Calculated properties

crystal & space group & system & functional & calculated E$_{g}$ [eV] & expt. \\
\hline
Ca$_{3}$HfPd$_{4}$ & P4/mmm & - & DFT (r2SCAN) & 0.00 & - \\
InSbTe$_{3}$ & R3m & shear strain of +4.5% between the [1$\bar{1}$00] and [0001] directions & HSE06+D3(BJ) & 0.20 & - \\
Ba$_{2}$Br$_{6}$Mn & P2$_{1}$/c & - & r²SCAN+U+rVV10 & 4.03 & - \\
zinc-blende GaSb & F-43m & +0.75% shear strain between [110] and [001] & PBE0 & 1.34 & unstrained GaSb (zincblende, F-43m): band gap = 0.81 eV (4 K) \\